compound  space group  expt.  functional  V/N [Å³/atom]
(NF4)(BF4) (tetrafluoroammonium tetrafluoroborate)  P-43m, no. 215  -  r2SCAN+rVV10  11.6
MnRu2Ir5  I4/mmm, no. 139  -  DFT (r2SCAN)  13.9
MgYAl4  Immm  -  SevenNet-l3i5 (machine-learned potential)  19.8
La7Co2In3  Cmmm, no. 65  -  r2SCAN+rVV10  29.4
Gd2Si2O7 (gadolinium pyrosilicate)  C2/m, no. 12  Gd2Si2O7 (P-1): volume 12.29 Å³/atom (diffraction)  DFT (r2SCAN)  13.5
Au2AlGaGe2Se8  C2, no. 5  -  DFT-PBEsol  24.1
YRhB4  Pbam, no. 55  -  DFT (r2SCAN)  10.2
Hf3O  P6_322, no. 182  -  DFT (r2SCAN)  17.1